First-principles data

HSE12 run on YRh2B2C (I4/mmm), at 20 GPa finished: calculated band gap = 0.0 eV
hybrid DFT (HSE06) run on NbFr2OF5 (I4mm, #107) finished: calculated band gap = 6.3 eV
DSH run on BaZrO3 (I4/mcm), +3% biaxial strain in the (001) plane finished: calculated band gap = 5.7 eV; vs experiment: unstrained BaZrO3 (Pm-3m): band gap 5.02 eV (powder, diffuse reflectance)
hybrid DFT (HSE06) run on ordered Si0.5Ge0.4Sn0.1 (Imm2, #44), -2.4% axial strain in the [001] direction finished: calculated band gap = 0.5 eV
DFT (r2SCAN) run on spinel cadmium aluminum sulfide finished: calculated band gap = 3.0 eV; vs experiment: CdAl2S4 (I-4): optical gap 3.94 eV (assuming a direct transition, at 85 K, from optical transmittance and reflectance, on a single crystal)
hybrid DFT (HSE06) run on ZrHfS3 (C2/m, #12) finished: calculated band gap = 0.0 eV
hybrid DFT (HSE06) run on PaTlSiO5 (C2/c, #15) finished: calculated band gap = 4.0 eV
DFT (r2SCAN) run on GaScZnO4 (R3m, #160) finished: calculated band gap = 2.9 eV